Calculated properties

According to r2SCAN, Hg6(PF6)Te4F3 [P1] has an E_form of -1.46 eV/atom. According to LDA, tetragonal LaC2 [I4/mmm, #139] (+2.4% biaxial strain in the (001) plane, other dimensions held) has a theoretical electronic band gap of 0.00 eV. When unstrained LaC2 (I4/mmm) is measured, the band gap is 0 eV (a metal, no gap). At the r2SCAN+rVV10 level, Cs2SrCdBr6 [P-3m1, #164] shows a ρ_calc of 4.24 g/cm³ and an atomization energy per atom of 3.24 eV/atom. According to r2SCAN, NiI [P-3m1, #164] has a ρ_calc of 6.03 g/cm³, an atomization energy per atom of 2.94 eV/atom and a total DOS at the Fermi energy of 0.751 per eV per atom. According to r2SCAN, NdTaO4 [P21] has an electronic part of the relative permittivity (εel) of 4.65, a lowest zone-center optical phonon frequency of 60 cm^-1, a maximum phonon frequency ω_max at Γ (with NAC) of 888 cm^-1 and a mean wavenumber of the polar vibrational modes of 144 cm^-1. Experiment gives NdTaO4 (M-type fergusonite, I2/a, C2/c) an electronic permittivity of 4.57 (ceramic, 300 K, infrared reflectivity fit). At the HSE06@PBE level, Al3P2Sb [I-4m2] shows a theoretical electronic band gap of 1.63 eV. According to PBEsol, alpha-KHF2 [I4/mcm] (at 8 GPa) has a change in cell volume of -15.89 %. At the self-consistent phonons (a learned potential corrected by r2SCAN, on DFT's structure as the potential relaxed it when warm) level, CuScTe2 [P3m1, #156] (temperature: 300) shows a static frequency of the softest supercell mode at 300 K from SCPH with an r2SCAN-corrected MLIP of 33 cm^-1, a static ω of the softest cell-doubling phonon (T = 300 K, SCPH, r²SCAN-corrected ML potential) of 33 cm^-1, a static frequency of the lowest-lying zone-centre optic mode at 300 K by SCPH with an interatomic potential corrected to the r2SCAN level of 66 cm^-1, a SCPH static frequency of the lowest Γ-point optical mode (if polar) at 300 K with an r2SCAN-corrected MLIP of 66 cm^-1, an anharmonicity score σ^A at 300 K from SCPH using an r2SCAN-corrected MLIP of 0.31 and a volume at 300 K from SCPH with an r2SCAN-corrected machine-learned potential of 26.30 A^3/atom. According to r2SCAN+U, perovskite-type MnSiO3 has a ρ_calc of 5.04 g/cm³ and a decomposition energy (negative if stable) of 208 meV per atom. Experimentally, MnSiO3 (P-1) has a density of 3.72 g/cm³ (298 K). According to PBE, InAlPAs [P3m1, #156] (+4.5% uniaxial strain along [11-20]) has an elastic strain energy of 12.93 meV per atom and an applied uniaxial stress (σ > 0 for tension) of 3.634 GPa. According to r2SCAN, V3Fe4Sn [I4/mmm] has a net magnetization of 0.57 μ_B/atom. At the HSE06 level, KSiBO4 [C2, #5] shows a theoretical minimum direct energy gap of 6.98 eV. At the r2SCAN level, EuPt5H4 [Cmmm, #65] shows a B0 of 154 GPa. At the PBEsol level, antifluorite Li2S [Fm-3m] (+3% shear strain between [110] and [001]) shows a B0 of 42 GPa. Experiment gives unstrained Li2S (Fm-3m) a bulk modulus of 52 GPa. At the a learned potential, which relaxed it where DFT didn't level, Cs3NiO6 [P-1, #2] shows a volume of the structure optimised with an ML potential alone of 22.34 A^3/atom, a ML-potential formation energy at its own relaxed geometry of -1.098 eV/atom and an energy above hull after MLIP-only relaxation of 20 meV per atom. At the r2SCAN+U level, CaF2-type UN2 (no spin) shows a ρ_calc of 12.08 g/cm³. Experiment gives UN2 (Fm-3m) a density of 11.799 g/cm³ (X-ray density). According to r2SCAN+rVV10, CuGaO3 [C2/m] has a ρ_calc of 5.89 g/cm³, a decomposition energy (negative if stable) of 79 meV per atom and an atomization energy per atom of 4.47 eV/atom. According to r2SCAN+rVV10 with independent particles and r2SCAN+rVV10's gap, where absorption reaches 1 per μm, HfSiTe4 [Cmc21, #36] (remark: by direct transitions alone, 0.45 eV above the indirect gap) has an optical absorption edge taken at α = 1 μm⁻¹ of 0.99 eV. At the r2SCAN+SOC level, CdPbSe2 [P-4m2, #115] shows a me* of 0.32 m₀. According to LDA, PbFCl-type CaFCl (at 6 GPa) has a theoretical minimum direct band gap of 5.568 eV. According to PBE+D3, the (110) surface of Cs2AgGaF6 [Fm-3m, #225] (12.7 Å film) has a surface ionization potential (IP) of 6.40 eV. At the PBE level, Ti2Ir2AlB2 [Cmmm, #65] shows an E_form of -0.97 eV/atom. At the HSE06 level, Cs2SiSe3 [C2/m, #12] shows a theoretical minimum direct energy gap of 3.23 eV. At the GFN1-xTB (tight binding) level, α-Ti [P63/mmc] (-2.4% biaxial strain in the (0001) plane) shows an average volume per atom of 17.8 A^3/atom. As measured, unstrained Ti (P63/mmc) has a volume of 17.66 Å³/atom (diffraction). At the r2SCAN level, Mn4PbSb3 [P63/mmc, #194] shows an energy lowering from the most stable collinear to a non-collinear spin structure of 0.0 meV per magnetic atom, a noncollinear stabilization energy with the crystal structure held fixed of 0.0 meV per magnetic atom, an E(lowest coplanar or collinear) − E(noncoplanar) of 0.0 meV per magnetic atom, a stabilisation energy of the lowest-energy order found (collinear or non-collinear) with respect to the candidate's own magnetic order of 0.0 meV per magnetic atom, a net magnetic moment per magnetic atom with unconstrained spin directions of 3.70 μ_B and a magnetization allowing for noncollinear spins of 0.98 T. According to r2SCAN, Rb2Sn2O3 [C2/m, #12] has an average volume per atom of 23.4 A^3/atom. Experimentally, Rb2Sn2O3 (R-3m) has a volume of 23.07 Å³/atom (diffraction). At the r2SCAN+SOC level, Ti3VCN3 [P4mm, #99] shows a density of electronic states g(E) within roughly 0.2 eV on either side of the Fermi level of 0.480 states/eV per atom. At the rev-vdW-DF2 level, KNbS2 [P63/mmc, #194] shows an average volume per atom of 19.9 A^3/atom. In the lab, it shows a volume of 19.65 Å³/atom (diffraction). At the TPSS level, AlScIn2N4 [I-4m2, #119] shows a reciprocal of the direction-averaged inverse hole effective mass of 0.828 m₀. According to PBE, LiCeMg [P63/mmc] has a ρ_calc of 3.84 g/cm³, a decomposition energy (negative if stable) of 113 meV per atom, an atomization energy per atom of 2.42 eV/atom and a total DOS at the Fermi energy of 2.16 per eV per atom. According to rev-vdW-DF2, hexagonal NbB2 has an average volume per atom of 9.2 A^3/atom. At the r2SCAN level, Cs2ZrO3 [Cmc21, #36] shows an average volume per atom of 26.1 A^3/atom.